## rhombohedral TiScBr₆ (R-3, No. 148)
DFT (r2SCAN) results
remark: doubtful: the run may have ended in a false, metastable or unconverged electronic or spin state
D(E) averaged from about 0.2 eV below to about 0.2 eV above EF: 0.601 states/eV per atom

## D019 Ni₃Sn, +2% uniaxial strain parallel to [11-20]
DFT-PBEsol results
D(E) averaged from about 0.2 eV below to about 0.2 eV above EF: 0.609 states/eV per atom
strain energy per atom: 3.085 meV atom⁻¹
applied uniaxial stress (σ > 0 for tension): 3.912 GPa

## cubic VWTaRu (F-43m, No. 216)
DFT (LDA) results
D(E) averaged from about 0.2 eV below to about 0.2 eV above EF: 0.762 states/eV per atom
Hill-averaged shear modulus GH: 116.4 GPa
Young's modulus (Voigt–Reuss–Hill average): 306.8 GPa
elastic stiffness coefficient c11: 464.3 GPa
elastic stiffness coefficient c12: 189.4 GPa
elastic stiffness coefficient c44: 104.2 GPa

## L12 CrPt3 (Pm-3m), +1.5% biaxial strain in the (001) plane, other dimensions held
hybrid DFT (HSE06) results
D(E) averaged from about 0.2 eV below to about 0.2 eV above EF: 0.778 states/eV per atom
spin polarization P close to the Fermi level: 42.70 %
largest local magnetic moment (spin contribution): 3.540 μ_B
strain energy per atom: 4.598 meV atom⁻¹
mean in-plane normal stress in the tension-positive convention: 5.103 GPa
measured: unstrained CrPt3 (Pm-3m): ordered moment = 2.88 μB (for Cr, polarized neutron diffraction)

## In3GaTe3Se (Cm), +0.75% uniaxial strain along [010]
DFT-PBEsol results
D(E) averaged from about 0.2 eV below to about 0.2 eV above EF: 0.418 states/eV per atom
strain energy per atom: 0.165 meV atom⁻¹
applied uniaxial stress (σ > 0 for tension): 0.295 GPa

## (101) tetragonal ScMn₂Ga₄ surface (I4/mmm, No. 139), 11.9 Å thick
DFT-PBEsol results
D(E) averaged from about 0.2 eV below to about 0.2 eV above EF: 0.626 states/eV per atom
spin polarization P close to the Fermi level: -12.47 %
largest local magnetic moment (spin contribution): 2.860 μ_B

## Cu2HgGeSeTe3 (Cm), -1.2% biaxial strain in the (001) plane
DFT (r2SCAN) results
D(E) averaged from about 0.2 eV below to about 0.2 eV above EF: 0.054 states/eV per atom
strain energy per atom: 1.588 meV atom⁻¹
mean in-plane normal stress in the tension-positive convention: -0.756 GPa

## tetragonal Ti₂MoCu (P4/mmm, No. 123)
DFT-PBEsol results
D(E) averaged from about 0.2 eV below to about 0.2 eV above EF: 0.965 states/eV per atom
avg. Fermi velocity vF: 3.233 10⁵ m/s
Hill-averaged shear modulus GH: 47.46 GPa
Young's modulus (Voigt–Reuss–Hill average): 129.4 GPa
elastic stiffness coefficient c11: 245.2 GPa
elastic stiffness coefficient c12: 140.3 GPa

## WNi7 (I4/mmm)
DFT (r2SCAN) results
D(E) averaged from about 0.2 eV below to about 0.2 eV above EF: 0.982 states/eV per atom

## tetragonal TiCu₄ (I4/m, No. 87), under biaxial strain of +4.5% in the (001) plane
DFT-PBEsol results
D(E) averaged from about 0.2 eV below to about 0.2 eV above EF: 0.436 states/eV per atom
strain energy per atom: 10.85 meV atom⁻¹
mean in-plane normal stress in the tension-positive convention: 2.762 GPa

## tetragonal RhNiSi₂ (P4mm, No. 99)
DFT-PBEsol results
D(E) averaged from about 0.2 eV below to about 0.2 eV above EF: 0.343 states/eV per atom
avg. Fermi velocity vF: 5.031 10⁵ m/s
isotropically averaged Drude plasma energy: 4.653 eV
ħω_p,ab: 4.389 eV
intraband plasma energy for polarisation parallel to the c axis: 5.141 eV
directionally averaged resistivity–mean free path product: 13.30 10⁻¹⁶ Ω m²

## monoclinic MoP₂ (C2/m, No. 12), -2.4% uniaxial strain parallel to [001]
r2SCAN+SOC results
D(E) averaged from about 0.2 eV below to about 0.2 eV above EF: 0.267 states/eV per atom
strain energy per atom: 8.651 meV atom⁻¹
applied uniaxial stress (σ > 0 for tension): -7.447 GPa

## PdF3 (R-3c)
LAK results
D(E) averaged from about 0.2 eV below to about 0.2 eV above EF: 0.538 states/eV per atom

## tetragonal CeMnCuGe₂ (I-4m2, No. 119)
DFT (LDA) results
remark: doubtful: the average over energy may be far from the value at the Fermi level itself, and can even change the other way
D(E) averaged from about 0.2 eV below to about 0.2 eV above EF: 2.001 states/eV per atom
spin polarization P close to the Fermi level: 30.50 %

## TaTiW3 (I4mm)
r2SCAN+rVV10 results
D(E) averaged from about 0.2 eV below to about 0.2 eV above EF: 0.866 states/eV per atom

## Ba6MgHg (I4/mmm)
vdW-DF-C09 results
D(E) averaged from about 0.2 eV below to about 0.2 eV above EF: 1.246 states/eV per atom
elastic stiffness coefficient c11: 28.84 GPa
elastic stiffness coefficient c12: 17.26 GPa
elastic stiffness coefficient c13: 20.03 GPa
elastic stiffness coefficient c33: 16.53 GPa
elastic stiffness coefficient c44: 15.80 GPa